DFT results

calcite-type AlBO3 [R-3c]; PET-OMAD, quasi-harmonic to first order (on a structure that the potential relaxed and DFT didn't); mean linear thermal expansion at 300 K by a learned potential 6.1 10⁻⁶/K; mean linear thermal expansion from 300 to 1000 K by a learned potential 8.3 10⁻⁶/K; mean Grüneisen parameter at 300 K by a learned potential 1.22; thermal expansion along a at 300 K by a learned potential 6.1 10⁻⁶/K; thermal expansion along b at 300 K by a learned potential 6.1 10⁻⁶/K; thermal expansion along c at 300 K by a learned potential 6.3 10⁻⁶/K
Heusler GaNi2Ti [Fm-3m, no. 225]; PBEsol; bulk modulus 186 GPa
tetragonal Mo5Si3; r2SCAN, for the best-conducting or the mean polarisation (remark: above a zero of ε1 at 0.50 eV that is too damped to count); energy of the lowest plasmon for the best-conducting or the mean polarisation 22.69 eV
Be15Cu2Zr2 [R-3m, no. 166]; r2SCAN; density 3.97 g/cm³; energy above competing phases -11 meV/atom; cohesive energy 4.26 eV/atom; states at Fermi level 0.21 per eV per atom
fluorite-type CoSi2, +1.5% [001] uniaxial strain; PBEsol; volume 12.5 Å³ per atom [observed: unstrained CoSi2 (Fm-3m): volume 12.87 Å³/atom (diffraction)]
CrMoO4 [Cmmm, no. 65]; r2SCAN+U fit to orders, mean field; mean-field Curie temperature by the fit to orders 273 K
diamond cubic Si [Fd-3m, no. 227], neutral native silicon interstitial, vs. pure elements, 32 atoms/cell; PBE (remark: doubtful: it includes the strain energy of another functional's geometry); defect formation energy 3.98 eV
MgO2Zn [P-4m2, no. 115], (100) biaxial strain, ε = +1%; rigid-ion Morse (force field); volume 12.0 Å³ per atom
BiCsMgSe3 [Cmcm, no. 63]; r2SCAN+rVV10; lowest optical vibration at Γ 23 cm⁻¹; highest vibration at Γ, with the longitudinal shift 327 cm⁻¹
CaMg2Sb2 [P-3m1], +0.5% biaxial strain in the (0001) plane; PBEsol; lattice constant a 4.667 Å; lattice constant c 7.435 Å; density 3.934 g/cm³; mean distance to the nearest neighbour 2.930 Å; shortest distance from Mg to its first shell of neighbours 2.853 Å; longest distance from Mg to its first shell of neighbours 2.910 Å [observed: unstrained CaMg2Sb2 (Al2CaSi2 type, P-3m1): density 3.95 g/cm³ (direct density measurement); unstrained CaMg2Sb2 (P-3m1): a = 4.649, c = 7.561 Å (polycrystal, powder X-ray diffraction)]
CrF6La [R-3, no. 148]; r2SCAN+U; energy of formation -3.74 eV per atom
Al2InN3 [P3m1, no. 156]; r2SCAN+SOC (remark: doubtful); hole mass (harmonic mean over directions) 0.618 m_e
BaBe2PSi [I4mm, no. 107], wavelength: 800, thickness: 10; PBEsol, from the optical spectrum; plasma energy of the free electrons 3.80 eV
Ca2SnH2 [I4/mmm]; r2SCAN; volume 19.0 Å³ per atom
RbTe2Y [P63/mmc, no. 194]; r2SCAN+rVV10; lowest optical vibration at Γ 31 cm⁻¹; highest vibration at Γ, with the longitudinal shift 195 cm⁻¹
CaGaSi [P-6m2, no. 187]; anisotropic Eliashberg theory in r2SCAN; superconducting temperature by anisotropic Eliashberg theory in r2SCAN 8.7 K